Crystal; Space group; Case; Functional; Remark; Result; expt.
Li3Pm2DySe6; C2/m; -; r²SCAN; 4f levels left out; theoretical lowest direct bandgap 2.33 eV; -
Mg2VBr6; P-31m; -; r2SCAN+U+rVV10; -; theoretical lowest direct bandgap 3.38 eV; -
tetragonal HfSiTe; P4/nmm, No. 129; -; HSE06 with spin–orbit coupling; -; "S (undoped, τ ∝ 1/DOS, 300 K) 3 μV K⁻¹; S (undoped, τ ∝ 1/DOS, 900 K) 9 μV K⁻¹"; -
monoclinic PtMn2S6; C2/m, No. 12; at 300 K; r2SCAN+rVV10; -; "cubic force at classical thermal amplitudes (% of harmonic) 16; percentage contribution of four-phonon processes to the scattering of heat-carrying phonons 6; wave-like tunneling share of κ_L in percent 0.00"; -
cubic GaTa6Sb; Pm-3, No. 200; -; r²SCAN; -; mean atomic volume 17.8 A^3/atom; -
tetragonal In8IrSr2; P4/mmm, No. 123; -; r²SCAN; -; "plasma frequency 4.39 eV; v_F,rms 6.93 ×10⁵ m/s; ρλ 19.1 ×10⁻¹⁶ Ω m²; smallest principal plasma frequency 3.25 eV; highest plasma frequency ω_p in any direction 4.86 eV; best-axis ρλ 16.1 ×10⁻¹⁶ Ω m²"; -
orthorhombic GaIn2Pt2PdZr3; Amm2, No. 38; -; r²SCAN; -; "absorption cross section per unit volume of a small sphere in water from 400 to 700 nm 12 μm²/μm³; absorption cross section per unit volume of a small sphere in water from 700 to 1350 nm 3.8 μm²/μm³"; -
tetragonal Zn2AgPd; P4/mmm, No. 123; -; r²SCAN; -; "principal component of the electric field gradient at the zinc site 0.16 ×10²¹ V/m²; η_Q(Zn) 0.00; Zn NQCC (absolute value) 0.474 MHz; highest Zn NQR frequency 0.142 MHz"; -
orthorhombic LiCs2AsO4; Cmc21, No. 36; -; r²SCAN; signs depend on the cell's orientation; "electronic part of the linear electro-optic coefficient r33 0.83 pm/V; electronic part of the linear electro-optic coefficient r13 -0.78 pm/V; electronic part of the linear electro-optic coefficient r51 -0.79 pm/V; electronic part of the linear electro-optic coefficient r42 0.26 pm/V; electronic part of the linear electro-optic coefficient r23 0.26 pm/V"; -
monoclinic ClF6B; P21/c, No. 14; -; r2SCAN+rVV10; -; mean atomic volume 12.9 A^3/atom; volume 13.72 Å³/atom (diffraction)
rhombohedral Co3NiO8; R-3m, No. 166; -; r2SCAN+U+rVV10 shifted to the HSE06 gap; -; "zero-frequency electronic refractive index 2.91; electronic dielectric constant 8.49; real part of the complex refractive index at 589 nm 3.35; optical birefringence (λ → ∞) 0.716; birefringence value (Δn) at λ = 589 nm 0.922; E_onset (direct absorption, α = 1/μm) 2.41 eV"; -
CaSnF6(01-12) [R-3]/4H SiC(10-10); -; -; r2SCAN+rVV10; -; "interface separation energy 2.19 J/m2; shortest interatomic distance across the interface 1.63 Å; interface dipole Δ 0.66 eV"; -